{"formula": "FeSn2(CN)6 (P-3, Z = 1, Rietveld refinement of X-ray and neutron powder diffraction)", "source": "measured", "cell volume V": "239.5 Å³, or 15.97 Å³ per atom"}
{"formula": "Sb2Te3 (R-3m, hexagonal axes, 15 atoms per cell)", "source": "measured", "cell volume V": "479.1 Å³, or 31.94 Å³ per atom"}
{"formula": "Ho3Os4Ge13 (Pr3Rh4Sn13 type, Pm-3n, 40 atoms per cell)", "source": "measured", "cell volume V": "722.5 Å³, or 18.06 Å³ per atom"}
{"formula": "NbC (fcc, Fm-3m, 8 atoms per cell)", "source": "measured", "cell volume V": "88.6 Å³, or 11.07 Å³ per atom"}
{"formula": "In2Se3 (R3m, hexagonal axes, Z = 3, diffraction)", "source": "measured", "cell volume V": "408.7 Å³, or 27.25 Å³ per atom"}
{"formula": "YbAg (Pnma, Z = 4, diffraction)", "source": "measured", "cell volume V": "213.8 Å³, or 26.72 Å³ per atom"}
{"formula": "Ti (P63/mmc, 2 atoms per cell)", "source": "measured", "cell volume V": "35.29 Å³, or 17.64 Å³ per atom"}
{"formula": "BaCu2S2 (Pnma, 20 atoms per cell, diffraction)", "source": "measured", "cell volume V": "390.1 Å³, or 19.51 Å³ per atom"}
{"formula": "Nb4Ni4Si7 (Co4Zr4Ge7 type, I4/mmm, 60 atoms per cell)", "source": "measured", "cell volume V": "788.3 Å³, or 13.14 Å³ per atom"}
{"formula": "V3Zr3O (E9_3, Fd-3m, Z = 16)", "source": "measured", "cell volume V": "1798 Å³, or 16.05 Å³ per atom"}
{"formula": "Pd17Se15 (P432, Z = 2, diffraction)", "source": "measured", "cell volume V": "1193 Å³, or 18.64 Å³ per atom"}
{"formula": "Mn2SiSe4 (olivine, orthorhombic, Pnma, Z = 4, 300 K, powder XRD)", "source": "measured", "cell volume V": "645.8 Å³, or 23.07 Å³ per atom"}